We ran r2SCAN+rVV10 with HSE06 band edges on a H vacancy defect in calcium tartrate (No. 15) (on the 8f position with (x, y, z) = (0.23, 0.22, 0.89)) and found that its PL FWHM (300 K, hole capture, initial charge -1) is 0.92 eV.
When CsRbCu₂SSe (No. 8) ((2,2) superlattice) is calculated with HSE06 hybrid DFT, the mean Cs–neighbor distance (9 nearest neighbors) is 3.715 Å and the mean Rb–neighbor distance (9 nearest neighbors) is 3.665 Å.
When Y₂Rh₆B (No. 225) is calculated with r2SCAN meta-GGA, the elastic constant C11 is 285 GPa, the elastic constant C12 is 141 GPa and the elastic constant C44 is 96.3 GPa.
When p-type conduction in Ge₄SeS₃ (No. 2) is calculated with r2SCAN + SOC (remark: The undoped crystal's own electrons and holes change the coefficient by 10 μV/K or more up to 10¹⁸ per cm³ at 900 K, and the second set's often at heavier doping and lower temperature too. Those values hang on the gap, and on giving electrons and holes the same relaxation time. r2SCAN usually makes a gap too narrow. HSE06 gives these bands a gap of 1.60 eV), the maximum PF/τ at 300 K is 11 ×10¹⁰ W/(m K² s), the maximum PF/τ at 600 K is 30 ×10¹⁰ W/(m K² s) and the maximum PF/τ at 900 K is 47 ×10¹⁰ W/(m K² s).
When AgXeF₉ (No. 87) is calculated with r2SCAN+rVV10 shifted to the HSE06 gap, the long-wavelength refractive index is 1.75, the high-frequency dielectric constant is 3.08, the n(589 nm) is 1.80, the long-wavelength birefringence is 0.021, the double refraction for 589 nm light is 0.030 and the Vd is 24.
We ran HSE06 hybrid DFT on a Cl substitutional on S adjacent to a W vacancy defect in 2H-tungsten disulphide (remark: another spin is within 0.1 eV) and found that its M_tot (q = -1) is 2 μ_B.
We ran r2SCAN+rVV10 on a film of Co₂FeSi(100) on monoclinic Al₂O₃(100) and found that its shortest nearest-neighbour distance across the interface is 2.05 Å and its interface dipole Δ is 1.05 eV.
We ran r2SCAN meta-GGA on SrSiF (R-3m) and found that its Vzz at the Sr nucleus is 0.61 ×10²¹ V/m², its Sr-site field-gradient asymmetry parameter is 0.00, its absolute value of eQV_zz/h at the strontium nucleus is 4.51 MHz, its position of the highest-frequency peak in the strontium NQR spectrum is 0.751 MHz, its Vzz at the Si nucleus is -3.29 ×10²¹ V/m² and its Si-site field-gradient asymmetry parameter is 0.00.
We ran r2SCAN meta-GGA on Yb2IrIn8 (P4/mmm) and found that its rms displacement of Yb along c at 298 K is 0.091 Å, its 298 K rms displacement ⟨u_⊥c²⟩^(1/2) of ytterbium atoms is 0.087 Å, its rms displacement of Ir along c at 298 K is 0.096 Å, its 298 K rms displacement ⟨u_⊥c²⟩^(1/2) of iridium atoms is 0.075 Å, its rms displacement of In along c at 298 K is 0.097 Å and its 298 K rms displacement ⟨u_⊥c²⟩^(1/2) of indium atoms is 0.101 Å.
When MnSi (P213) is measured, the density is 5.85 g/cm³ (X-ray) and the bulk modulus is 167 GPa (X-ray diffraction in a diamond anvil cell). We ran r2SCAN meta-GGA on B20 manganese monosilicide (No. 198) and found that its shear modulus of elasticity is 106 GPa, its Young's modulus (Y) is 268 GPa, its Poisson's ratio (μ) is 0.26, its mass density is 5.83 g/cm³, its bulk modulus B is 189 GPa and its universal elastic anisotropy index is 0.09.
When La₆Rh₂IrPt (No. 146) is calculated with r2SCAN meta-GGA, the PDOS(EF) of lanthanum 5d orbitals per eV per atom of La is 0.68, the PDOS(EF) of lanthanum 4f orbitals per eV per atom of La is 0.077, the PDOS(EF) of rhodium 4d orbitals per eV per atom of Rh is 0.16, the PDOS(EF) of iridium 5d orbitals per eV per atom of Ir is 0.15 and the PDOS(EF) of platinum 5d orbitals per eV per atom of Pt is 0.094.
When Rb₂CaCeO₄ (No. 10) is calculated with r2SCAN meta-GGA, the elastic constant C11 is 150 GPa, the elastic constant C12 is 50.3 GPa, the elastic constant C13 is 32.9 GPa, the elastic constant C22 is 161 GPa, the elastic constant C23 is 36.1 GPa and the elastic constant C33 is 134 GPa.
When SrRhSn₂ (No. 63) is calculated with r2SCAN meta-GGA, the Vzz at the Sr nucleus is -5.39 ×10²¹ V/m², the Sr-site field-gradient asymmetry parameter is 0.78, the absolute value of eQV_zz/h at the strontium nucleus is 39.7 MHz, the position of the highest-frequency peak in the strontium NQR spectrum is 6.29 MHz, the Vzz at the Rh nucleus is -3.72 ×10²¹ V/m² and the Rh-site field-gradient asymmetry parameter is 0.00.
When KNd₂CuS₄ (No. 63) is calculated with r2SCAN meta-GGA, the average LO phonon energy is 31 meV.
When LuCu₂O₄ (No. 15) (600 K) is calculated with r2SCAN meta-GGA, the lattice component of thermal conductivity (κl) is 6.5 W m-1 K-1, the kL (no isotope scattering) is 6.5 W m-1 K-1, the κ_lat (grain size 100 nm) is 4.4 W m-1 K-1, the thermal diffusivity due to phonons is 1.8 mm²/s, the heat capacity at constant volume (Cv) is 3.67 MJ/(m³ K) and the anharmonic linewidth/frequency (heat-capacity-weighted, %) is 2.2.
When Ni₇Hg (No. 225) is calculated with r2SCAN meta-GGA, the density of states N(E) averaged over approximately EF ± 0.2 eV is 1.132 states/eV per atom, the spin polarisation of the electronic states near the Fermi level is -73.54 % and the maximum local spin moment is 0.797 μ_B.
We ran r2SCAN meta-GGA on CsLiCdO2 (C2/m) and found that its VB1–VB2 splitting is 0.00 eV.
As measured, Fe3O4 (magnetite, Fd-3m) has a density of 5.175 g/cm³. We ran r2SCAN+U on Fe3O4 (P2/m) and found that its energy above the hull (EAH) is 9 meV per atom and its mass density is 5.06 g/cm³.
When sodium metaborate (No. 15) is calculated with HSE06+D3, the min. optical phonon freq. at Γ (imag. as negative) is 71.72 cm-1.
We ran r2SCAN meta-GGA on Ni₂Cu₃Au₂ (No. 12) and found that its density of electronic states at εF is 0.44 per eV per atom.
We ran HSE06 + SOC on CdS0.75Te0.25/GaSb on GaSb(110) (remark: this method failed a lab check: barrier for electrons) and found that its conduction band discontinuity ΔEc (positive if higher in GaSb) is 0.596 eV.
When Ta₆Mo₅Ga (No. 71) is calculated with r2SCAN meta-GGA, the bare conduction-electron plasma energy Ep is 4.27 eV, the smallest principal value of unscreened ħω_p is 4.04 eV, the energy of the lowest-lying plasmon is 22.75 eV, the solar absorptivity of the opaque material is 38 %, the visible light transmittance of a 10 nm film is 17 % and the width of the photon-energy range with hyperbolic dispersion is 0.00 eV.
When CeScSb (No. 139) is calculated with r2SCAN+rVV10, the position of the reflectivity dip is 580 nm and the reflectance at the dip minimum is 31 %.
We ran HSE06 hybrid DFT on Ra₄HfO₆ (No. 167) and found that its theoretical direct gap Eg^dir is 3.72 eV.
When tetratitanium heptoxide (No. 12) is calculated with r2SCAN+U shifted to the HSE06 gap, the n (λ = 589 nm, E at 39° to a) is 2.20, the index of refraction for b-polarized light (589 nm) is 2.27 and the refractive index at 48° from [001] at a wavelength of 589 nm is 2.32.
When KHg4Bi3 (P4/mmm) is calculated with PET-OMat-S (machine-learned potential), the mean atomic volume is 34.1 Å3/atom.
We ran evGW0@r2SCAN on Zr₄Rh₄AsP₃ (No. 215) and found that its theoretical band gap is 1.92 eV.
When TaCu3 (Pm-3m) is calculated with HSE06 hybrid DFT, the min. optical phonon freq. at Γ (imag. as negative) is 88.66 cm-1.
When Ni₃Sn (No. 194) (+1.6% (0001) biaxial strain) is calculated with DFT-LDA (remark: without LO-TO splitting), the highest phonon wavenumber at q = 0 (without LO–TO splitting) is 286 cm-1.
When a Se vacancy defect in Al₄SnSe₇ (No. 7) (at (0.37, 0.42, 0.69), Wyckoff 2a) is calculated with r2SCAN+rVV10 with HSE06 band edges, the luminescence band width at 300 K for capture of an electron by the defect with charge +2 is 0.63 eV.
We ran r2SCAN meta-GGA on La₂RuRh₄B₄ (No. 69) and found that its formation energy per atom is -0.74 eV atom⁻¹.
We ran r2SCAN meta-GGA on Ga7BN8 (Cm) and found that its average linear CTE at 200 K is 2.8 ppm/K, its average linear CTE at 300 K is 4.3 ppm/K, its average linear CTE at 400 K is 5.3 ppm/K, its average linear CTE at 500 K is 5.8 ppm/K, its average linear CTE at 700 K is 6.4 ppm/K and its average linear CTE at 1000 K is 6.7 ppm/K.